Simulation summary

r2SCAN+rVV10 run on SnTb2I2 (space group R-3m) finished: volume = 35 Å³ per atom
r2SCAN meta-GGA run on K3H5P4O14 (space group C2/c), (100) facet, outermost layer half a plane of H, subsurface O finished: filled surface states above valence top = 0.41 eV, tensile surface stress averaged over directions = 0.5 N/m
r2SCAN+rVV10 run on amorphous Bi69Si16Nb15 oxide (remark: a learned potential made the glass; this method failed its lab check; its conductivities tend to be low) finished: Allen-Feldman thermal conductivity at 300 K = 0.506 W/(m K), thermal diffusivity at 300 K = 0.253 mm²/s
r2SCAN+rVV10 with HSE06 band edges run on P21/c SrBiO3(10-1) on P21/c As2Se3(010) finished: valence offset (film less substrate) = -0.183 eV, conduction offset (film less substrate) = -1.06 eV
r2SCAN meta-GGA run on Pt3PdCo2 (space group P4/mmm) (remark: metallic, and in good metals electrons carry most of the heat) finished: bulk over shear modulus = 2.48, longitudinal sound speed = 4.69 km/s, transverse sound speed = 2.40 km/s, mean sound speed = 2.69 km/s, Debye temperature = 333 K, minimum lattice thermal conductivity = 0.91 W/(m K)
PBEsol+DMFT at 600 K, paramagnetic run on CaTi2VN4 (space group P2/c), double counting: following, kelvin: 600 finished: paramagnet's gap by DMFT = 0.0 eV
HISS+SOC run on CuScS2 (space group R-3m) finished: calculated smallest direct gap = 3.750 eV [experiment: CuScS2 (P3m1): smallest direct gap = 2.3 eV (optical absorption)]
r2SCAN meta-GGA run on SnRh2Ba (space group P63/mmc) finished: lattice constant a = 4.569 Å, lattice constant c = 11.20 Å, density = 7.577 g/cm³, mean distance to the nearest neighbour = 2.791 Å, shortest distance from Ba to its first shell of neighbours = 3.170 Å, longest distance from Ba to its first shell of neighbours = 3.170 Å
r2SCAN meta-GGA run on Zn3Ir4Ti (space group I4/mmm) finished: mean interband ε2 from 800 to 2500 nm = 16
r2SCAN with HSE06 band edges run on RbH2PO3 (space group P21/c), C on O's site, site 4e at 0.33 0.13 0.76, in equilibrium with the phases into which the crystal would decompose finished: formation energy with Fermi level at valence band top (charge +2) = -0.35 eV, formation energy with Fermi level at valence band top (charge +1) = 2.63 eV, formation energy with Fermi level at valence band top (charge 0) = 5.65 eV, formation energy with Fermi level at valence band top (charge -1) = 9.07 eV, formation energy with Fermi level at valence band top (charge -2) = 15.08 eV
r2SCAN meta-GGA run on cesium permanganate (space group Pnma) finished: rms displacement at 298 K (Cs, a) = 0.162 Å, rms displacement at 298 K (Cs, b) = 0.183 Å, rms displacement at 298 K (Cs, c) = 0.165 Å, rms displacement at 298 K (Mn, a) = 0.173 Å, rms displacement at 298 K (Mn, b) = 0.169 Å, rms displacement at 298 K (Mn, c) = 0.156 Å
r2SCAN meta-GGA run on CaLaCu2O5 (space group P4/mmm) finished: largest spin moment within a sphere = 0.56 μB
HSE06 + SOC run on beta-silver orthovanadate, free carriers (electrons) finished: highest power factor over relaxation time (300 K) = 3.5 ×10¹⁰ W/(m K² s), highest power factor over relaxation time (600 K) = 9.7 ×10¹⁰ W/(m K² s), highest power factor over relaxation time (900 K) = 17 ×10¹⁰ W/(m K² s)
r2SCAN meta-GGA run on MoNbW8 (space group P-1) finished: calculated band gap = 0.0 eV
r2SCAN+rVV10 run on CoAl(110) bonded to CaF2(111) (remark: this method failed a lab check: a work of adhesion's change between two substrates) finished: work of separation = 0.42 J/m², work of adhesion (at most twice the metal's surface energy) = 0.42 J/m², contact angle = 148 degrees
HSE06 hybrid DFT run on Sn2PbSrO6 (space group I-42m), under biaxial strain of -1.5% in the (100) plane finished: volume = 13 Å³ per atom
r2SCAN+rVV10 run on Pb2KBr5 (space group I4/mcm) finished: mean Bader charge (K) = 0.87 e, mean Bader charge (Pb) = 1.19 e, mean Bader charge (Br) = -0.65 e
r2SCAN meta-GGA run on ZnAl2SiN4 (space group Pmn21) finished: energy of formation = -1.3 eV per atom
r2SCAN meta-GGA run on Al2GaPd4Mg (space group R-3m) finished: colour CIELAB (L*) = 79, colour CIELAB (a*) = 18, colour CIELAB (b*) = 32, colour CIELAB (C*) = 36
HSE06 hybrid DFT run on AgPdSrAsSb (space group P4/nmm), keeping the SrPdCuAsSb lattice finished: density of states within about 0.2 eV of the Fermi level = 0.293 states/eV per atom
HSE06 hybrid DFT run on C10H10Br2Cl6N2Sn (space group P21/c) finished: calculated least direct gap = 4.21 eV, calculated band gap with spin-orbit coupling = 4.21 eV, calculated least direct gap with spin-orbit coupling = 4.21 eV
r2SCAN meta-GGA run on Sn3Pt4TiSr2 (space group P-4m2) finished: energy of formation = -0.8 eV per atom
r2SCAN, intrinsic part, bands filled at 300 K run on 1T-TiTe2 (space group P-3m1) finished: spin Hall conductivity in r2SCAN with the spin along its own flow = 85 ħ/e S/cm, spin Hall conductivity in r2SCAN = -81 ħ/e S/cm
r2SCAN meta-GGA run on Pd9Fe2Ta (space group P4/mmm) finished: calculated band gap = 0.0 eV